First-principles data

| Compound | Space group | Case | Theory | Remark | Highest optical phonon frequency at Γ [cm⁻¹] | lab value |
|---|---|---|---|---|---|---|
| tetragonal Pd2Ni | I4/mmm | +2% uniaxial strain along [001] | SevenNet-l3i5 (machine-learned potential) | doubtful: it relaxed to a cell whose proportions differ from the given one's by over 8%; without LO-TO splitting | 247 | - |
| hexagonal Rb2Se2 | P-62m | - | r2SCAN+rVV10 | without LO-TO splitting | 268 | - |
| wurtzite ZnO | P63mc | +1% uniaxial strain along [1-100], other dimensions held | optB88-vdW | without LO-TO splitting | 539 | unstrained ZnO (P63mc): highest zone-centre phonon 551.7 cm⁻¹ (single crystal, 10 K, inelastic neutron scattering) |
| tulameenite (FePt2Cu) | - | - | r2SCAN | without LO-TO splitting | 259 | - |
| Ti5Pt3 | P4/mmm | - | PBEsol | without LO-TO splitting | 303 | - |
| orthorhombic Sr2MgBi2 | Cmc2_1 | - | PET-MAD-S 1.6 (machine-learned potential) | without LO-TO splitting | 227 | - |
| monoclinic La2AgPtO6 | C2/m | - | r2SCAN | without LO-TO splitting | 598 | - |
| tetragonal CaPdGa2Sn | I4mm | on the lattice of CaPdGa2Ge | PET-OMat-S (machine-learned potential) | without LO-TO splitting | 226 | - |